{"formula": "GeI2", "sg": "R-3m, No. 166", "xc": "rVV10", "volume [Å³ per atom]": 37, "measured": "GeI2 (P-6m2): volume 32.94 Å³/atom (diffraction)"}
{"formula": "Ca8Mn3N8", "sg": "C2/m, No. 12", "xc": "DFT (r2SCAN)", "volume [Å³ per atom]": 16}
{"formula": "YAuSe2", "sg": "Pc, No. 7", "xc": "DFT (r2SCAN)", "volume [Å³ per atom]": 24}
{"formula": "YAgSe2", "sg": "P3m1", "xc": "r2SCAN+rVV10", "volume [Å³ per atom]": 26}
{"formula": "Rb2LiYCl6", "sg": "Fm-3m, No. 225", "xc": "DFT (PBEsol)", "volume [Å³ per atom]": 27}
{"formula": "PuIr3B2", "sg": "P6/mmm", "case": "+0.8% biaxial strain in the (0001) plane", "xc": "MACE-MPA-0 (machine-learned potential)", "volume [Å³ per atom]": 14}
{"formula": "Ti3Ru4Ta", "sg": "Pmmm, No. 47", "xc": "MACE-MPA-0 (machine-learned potential)", "volume [Å³ per atom]": 15}
{"formula": "Rb2ZrClI3Br2", "sg": "Cm", "case": "+1% uniaxial strain along [001]", "xc": "vdW-DF3-opt2", "volume [Å³ per atom]": 37}
{"formula": "Ba2Ir", "sg": "P63mc, No. 186", "xc": "hybrid DFT (HSE06)", "volume [Å³ per atom]": 45}
{"formula": "Hf3Fe", "sg": "Pm-3n", "xc": "HISS", "remark": "not the ground state", "volume [Å³ per atom]": 20}
{"formula": "chalcopyrite ZnGeAs2", "sg": "I-42d", "case": "+2% biaxial strain in the (100) plane", "xc": "hybrid DFT (HSE06)", "volume [Å³ per atom]": 23, "measured": "unstrained ZnGeAs2 (I-42d): volume 22.40 Å³/atom (diffraction)"}
{"formula": "BiNiO3", "sg": "R3c, No. 161", "case": "uniaxial [0001] strain of +2%", "xc": "DFT (PBEsol)", "volume [Å³ per atom]": 11}
{"formula": "HfMo3SSe5Te2", "sg": "Pm, No. 6", "xc": "r2SCAN+rVV10", "volume [Å³ per atom]": 22}
{"formula": "NiPd6Cu", "sg": "P4/mmm, No. 123", "xc": "DFT (r2SCAN)", "volume [Å³ per atom]": 14}
{"formula": "Y2MgPdO5", "sg": "P42/mmc, No. 131", "xc": "DFT (r2SCAN)", "volume [Å³ per atom]": 12}
{"formula": "C24H34O6", "sg": "C2, No. 5", "xc": "r2SCAN+rVV10", "volume [Å³ per atom]": 9}
{"formula": "K4Cu3O6", "sg": "C2/m, No. 12", "xc": "DFT (r2SCAN)", "volume [Å³ per atom]": 16}
{"formula": "Sc3N2S", "sg": "Immm, No. 71", "xc": "DFT (r2SCAN)", "volume [Å³ per atom]": 13}
{"formula": "ThNi2Si2", "sg": "I4/mmm, No. 139", "xc": "DFT (r2SCAN)", "volume [Å³ per atom]": 16, "measured": "volume 15.87 Å³/atom (diffraction)"}
{"formula": "In0.5La0.5Te", "sg": "Fm-3m", "case": "random alloy", "xc": "r2SCAN+rVV10", "volume [Å³ per atom]": 36}
{"formula": "PdPtNi2GeSi", "sg": "P4mm, No. 99", "xc": "hybrid DFT (HSE06)", "volume [Å³ per atom]": 13}
{"formula": "Cr3Au", "sg": "Cmmm", "xc": "DFT (r2SCAN)", "remark": "not the ground state; doubtful", "volume [Å³ per atom]": 13}
{"formula": "Mn5Fe2", "sg": "C2/c, No. 15", "xc": "DFT (r2SCAN)", "volume [Å³ per atom]": 13}
{"formula": "Na4Rh3VS8", "sg": "R-3m, No. 166", "xc": "DFT (r2SCAN)", "volume [Å³ per atom]": 18}
{"formula": "K3YbSi2O7", "sg": "P63/mcm, No. 193", "xc": "DFT (r2SCAN)", "volume [Å³ per atom]": 15, "measured": "volume 15.13 Å³/atom (diffraction)"}
{"formula": "TiV2Ru", "sg": "Immm, No. 71", "xc": "HSE12s", "volume [Å³ per atom]": 14}
{"formula": "InAl3N3As", "sg": "P3m1, No. 156", "xc": "PET-OMat-S (machine-learned potential)", "volume [Å³ per atom]": 15}
{"formula": "Ga1.792Al0.208O3", "sg": "R-3c, No. 167", "case": "configurationally random alloy", "xc": "DFT (r2SCAN)", "volume [Å³ per atom]": 10}
{"formula": "Ba2AgAuO4", "sg": "C2/m", "xc": "DFT (r2SCAN)", "volume [Å³ per atom]": 18}
{"formula": "Re3B", "sg": "Cmcm, No. 63", "xc": "DFT (r2SCAN)", "volume [Å³ per atom]": 12, "measured": "volume 12.21 Å³/atom (diffraction)"}
{"formula": "Cs2KAlAs2", "sg": "Ibam", "xc": "r2SCAN+rVV10", "volume [Å³ per atom]": 34}
{"formula": "MgScCu4", "sg": "F-43m, No. 216", "case": "uniaxial [111] strain of -2%", "xc": "SevenNet-l3i5 (machine-learned potential)", "volume [Å³ per atom]": 15}